DFT results

| compound | space group | method | remark | result | experimental value |
|---|---|---|---|---|---|
| Y3Ga2 | I4/mcm, no. 140 | DFT (r2SCAN) | - | log moment slope with log volume 0.71; hydrostatic bulk modulus 64.0 GPa | - |
| V6AuSi | Pm-3 | DFT (r2SCAN) | - | log moment slope with log volume 1.36; hydrostatic bulk modulus 204 GPa | - |
| Ba4LaMn3O12 | R-3m, no. 166 | r2SCAN+U | - | log moment slope with log volume 0.48; hydrostatic bulk modulus 109 GPa | - |
| CoHf2N2 | I4/mmm, no. 139 | DFT (r2SCAN) | - | log moment slope with log volume 2.03; hydrostatic bulk modulus 254 GPa | - |
| MnN | F-43m, no. 216 | DFT (r2SCAN) | - | log moment slope with log volume 1.02; hydrostatic bulk modulus 152 GPa | MnN (I4/mmm): bulk modulus 173 GPa (powder, X-ray diffraction in a diamond anvil cell) |
| V6AlP | Pm-3, no. 200 | DFT (r2SCAN) | - | log moment slope with log volume -0.13; hydrostatic bulk modulus 193 GPa | - |
| Ag5Cu3F12 | P-62m, no. 189 | DFT (r2SCAN) | - | log moment slope with log volume 0.03; hydrostatic bulk modulus 73.3 GPa | - |
| Ca8In3 | P-1, no. 2 | DFT (r2SCAN) | - | log moment slope with log volume 0.92; hydrostatic bulk modulus 27.4 GPa | - |
| CrRu4Al3 | P4/mmm, no. 123 | DFT (r2SCAN) | - | log moment slope with log volume 3.37; hydrostatic bulk modulus 223 GPa | - |
| La2Co2AlC | Immm | DFT (r2SCAN) | - | log moment slope with log volume 5.09; hydrostatic bulk modulus 84.1 GPa | - |
| Sc5Si2Se2 | Cmce | DFT (r2SCAN) | - | log moment slope with log volume 1.93; hydrostatic bulk modulus 87.2 GPa | - |
| FePtO2 | R-3m, no. 166 | r2SCAN+U | - | log moment slope with log volume 0.14; hydrostatic bulk modulus 186 GPa | - |
| Eu4Bi2O | I4/mmm, no. 139 | r2SCAN+rVV10 | - | log moment slope with log volume 0.00; hydrostatic bulk modulus 47.6 GPa | - |
| Sc6Sn2As | P-62m, no. 189 | DFT (r2SCAN) | - | log moment slope with log volume 2.16; hydrostatic bulk modulus 76.7 GPa | - |
| MgMn5Ti(PO4)6 | P1, no. 1 | r2SCAN+U | - | log moment slope with log volume 0.09; hydrostatic bulk modulus 96.6 GPa | - |
| La2NbO5 | Pnma, no. 62 | DFT (r2SCAN) | - | log moment slope with log volume 0.07; hydrostatic bulk modulus 118 GPa | - |
| VRh2Pd | P4/mmm, no. 123 | DFT (r2SCAN) | - | log moment slope with log volume 6.55; hydrostatic bulk modulus 237 GPa | - |
| TaVRh2 | P4/mmm, no. 123 | DFT (r2SCAN) | - | log moment slope with log volume 2.39; hydrostatic bulk modulus 231 GPa | - |
| Sc4Co2In5 | P2/m, no. 10 | DFT (r2SCAN) | - | log moment slope with log volume 1.09; hydrostatic bulk modulus 75.8 GPa | - |
| Sc3CuSe | Cmcm, no. 63 | DFT (r2SCAN) | - | log moment slope with log volume 1.71; hydrostatic bulk modulus 77.1 GPa | - |
| Y2ZrInN | P4/mmm, no. 123 | DFT (r2SCAN) | - | log moment slope with log volume 2.46; hydrostatic bulk modulus 99.7 GPa | - |
| Mg14CoBi | P-6m2, no. 187 | DFT (r2SCAN) | - | log moment slope with log volume 0.36; hydrostatic bulk modulus 42.2 GPa | - |
| Sc5Pb3 | P63/mcm, no. 193 | DFT (r2SCAN) | - | log moment slope with log volume 9.45 | - |
| Ag2CoF6 | P42/mnm, no. 136 | r2SCAN+U | - | log moment slope with log volume 0.11; hydrostatic bulk modulus 85.8 GPa | - |
| NdCr4Al8 | I4/mmm, no. 139 | DFT (r2SCAN) | 4f moments left out | log moment slope with log volume 0.92; hydrostatic bulk modulus 95.0 GPa | - |
| Ti4VGa3 | I4/mcm, no. 140 | DFT (r2SCAN) | - | log moment slope with log volume 1.55; hydrostatic bulk modulus 126 GPa | - |
| Fe4Rh3 | I4/mmm, no. 139 | DFT (r2SCAN) | - | log moment slope with log volume 0.42; hydrostatic bulk modulus 203 GPa | - |
| VCoNiZn | P4mm, no. 99 | DFT (r2SCAN) | - | log moment slope with log volume 0.45; hydrostatic bulk modulus 181 GPa | - |
| Sr3Ca4Bi4 | Immm, no. 71 | r2SCAN+rVV10 | - | log moment slope with log volume -0.06; hydrostatic bulk modulus 33.0 GPa | - |
| CoNi2 | P-3m1, no. 164 | DFT (r2SCAN) | - | log moment slope with log volume 0.49; hydrostatic bulk modulus 221 GPa | - |
| MoMnB2 | Amm2, no. 38 | DFT (r2SCAN) | - | log moment slope with log volume 1.45; hydrostatic bulk modulus 254 GPa | - |
| Y3Mn2C6 | P63/m, no. 176 | DFT (r2SCAN) | - | log moment slope with log volume 1.85; hydrostatic bulk modulus 140 GPa | - |